First-principles data

Sc2NiPtP2 in Pmc2_1 by r2SCAN meta-GGA → heat of formation -1.32 eV/atom
ordered NbAs0.75P0.25 in Cm, point defect Sb_P, 1 in 6 by r2SCAN+D3(BJ)-ATM → average DOS within approximately ±0.4 eV of the Fermi level 0.248 states/eV per atom
breithauptite (NiSb) in P63/mmc, at 10 GPa by PET-OMat-S (machine-learned potential) → frequency of the lowest Γ-point optical mode (negative values denote imaginary frequencies) 152.6 1/cm
RuCoSi in F-43m by GGA-PBEsol → elastic modulus C12 192.2 GPa, elastic modulus C44 41.79 GPa, largest single-site spin moment (m_max) 0.865 μB, VRH Poisson's ratio 0.409, vL (polycrystal) 5.982 km/s, polycrystalline transverse sound velocity 2.342 km/s
LiGa2SbO6 in R3 by r2SCAN meta-GGA → electron DOS mass 0.33 m_0, minimum directional electron effective mass 0.33 m_0, maximum directional electron effective mass 0.33 m_0, CB to CB+1 separation ΔE at the CBM k-point 4.04 eV, density of states effective mass of holes mdh 9.02 m_0, mh* along the lightest direction 2.54 m_0
Cs7AuC58 in P2/m, wavelength: 633, thickness: 10 by r2SCAN, from the optical spectrum → intraband plasma frequency 2.56 eV
La2FePtO6 in C2/m by r2SCAN meta-GGA → density 8.23 g/cm^3, energy above the lowest-energy combination of other phases 103 meV per atom, cohesive energy per atom 5.94 eV/atom
Y2NiRu in Fm-3m by r2SCAN meta-GGA → density 7.20 g/cm^3, energy above the lowest-energy combination of other phases 10 meV per atom, cohesive energy per atom 5.14 eV/atom, density of states at the Fermi level 0.35 per eV per atom
K3OI in Pm-3m, at 4 GPa by PBEsol+D3(BJ) → calculated Eg 1.56 eV
BaCr2Te4 in P2_1/m by r2SCAN fit to orders, mean field → MFA Curie temperature from a fit to different magnetic orderings 369 K
9R Li in R-3m by revPBE → calculated Eg 0.00 eV [measured: band gap = 0 eV (a metal, no gap)]
SnS with a SnSe content of 50%, doped with 10^17 Na atoms/cm³ and 10^16.3 Cl atoms/cm³, after growth at 450 °C with anion share 1 by VASP (PBEsol with hybrid band edges) (remark: in holes, at the solubility limit) → doping limit in cm⁻³ (log10) 19.83
Pd (palladium) by WC+SOC → average DOS within approximately ±0.2 eV of the Fermi level 2.060 states/eV per atom, average electron speed at the Fermi level 2.909 10⁵ m/s
PO2 in R3m by GGA-PBE → magnetic moment 0.00 μB/atom
Gd4Pt3Sb2 in Amm2 by GGA-PBE → heat of formation -1.07 eV/atom
W3Ag in Cmmm by r2SCAN meta-GGA → calculated Eg 0.00 eV
YScAlN3 in P3m1 by PW91 → average volume per atom 11.5 A^3/atom
Cu2AuTaSe4 in P-42m by r2SCAN meta-GGA → electron band mass 0.67 m_0
BaCa2LaSi2 in P4/nmm by GGA-PBE → density 3.70 g/cm^3, energy above the lowest-energy combination of other phases 104 meV per atom, cohesive energy per atom 3.57 eV/atom, density of states at the Fermi level 0.52 per eV per atom
ordered Mo0.75W0.25S2 in Imm2, +1.5% biaxial strain in the (010) plane by PBE+D3(BJ) → orientationally averaged effective hole mass (harmonic average) 0.639 m_0, E(ε) − E(0) 6.462 meV per atom, mean in-plane stress σ∥ (positive = tensile) 4.088 GPa
WOF2 in C2/m by r2SCAN+rVV10 → smallest principal plasma frequency ħω_p 0.27 eV, solar absorptivity of a planar surface 56 %, plasmonic quality factor −ε1/ε2 at 633 nm 0.00, 633 nm reflectivity 46 %, luminous transmittance in daylight (10 nm film) 69 %, polarization-dependent reflectance difference (633 nm) 89 points
TiRh3 in Pm-3m by r2SCAN meta-GGA → average DOS within approximately ±0.2 eV of the Fermi level 0.817 states/eV per atom, average electron speed at the Fermi level 4.423 10⁵ m/s, intraband plasma frequency ωp (isotropic average) 6.166 eV, product of resistivity and electron mean free path, averaged over directions 7.194 10⁻¹⁶ Ω m²
Cd3SnSe4 in P4/mmm by GGA-PBE → average DOS within approximately ±0.2 eV of the Fermi level 0.153 states/eV per atom
yavapaiite-type BaSn(PO4)2 by r2SCAN meta-GGA → highest zone-centre vibrational wavenumber excluding the longitudinal-optical (LO) shift 1187 1/cm, phonon frequency ω of the strongest Raman-active mode with 120 < ω < 400 cm⁻¹ 359 1/cm, scattering efficiency S of the strongest band at Raman shifts from 120 to 400 cm⁻¹ 91.4 10⁻⁹ per cm and steradian, total Raman dS/dΩ (non-LO modes, 120–400 cm⁻¹) 119.8 10⁻⁹ per cm and steradian, area of the most intense Raman band in the 120–400 cm⁻¹ range as a percentage of the full-spectrum area 43 %
MnBe in Pm-3m by GGA-PBE → density 5.34 g/cm^3, energy above the lowest-energy combination of other phases 108 meV per atom, cohesive energy per atom 3.90 eV/atom, density of states at the Fermi level 0.59 per eV per atom
Li2FeIO6 in R-3 by r2SCANh → heat of formation -1.31 eV/atom
Ag2PdCl4 (silver tetrachloropalladate) in Cmce by r2SCAN meta-GGA → electron band mass 3.65 m_0
BaTi2Nb2O6 in P4/mmm by r2SCAN+rVV10 → width of the transparency window above the lowest plasmon 0.00 eV, hyperbolic bandwidth 0.17 eV, chroma in the L*a*b* color space 4, L* colour parameter 69, CIELAB a* -2, b* (yellowness/blueness) 4
Li2BaAg2 in I4/mmm by r2SCAN+rVV10 → heat of formation -0.14 eV/atom
zinc-blende CuCl in F-43m by HSE06 hybrid DFT → magnetic moment 0.00 μB/atom
AgSn2 in Fm-3m by r2SCAN meta-GGA (remark: doubtful) → average DOS within approximately ±0.2 eV of the Fermi level 0.503 states/eV per atom, average electron speed at the Fermi level 10.72 10⁵ m/s
BeB2S4 in I-4, point defect H_i by r2SCAN, against HSE06's band edges → interstitial hydrogen donor depth EC − ED 1.17 eV, acceptor energy level EA measured from the top of the valence band 2.14 eV, depth of the deepest CTL from the closest band edge 1.17 eV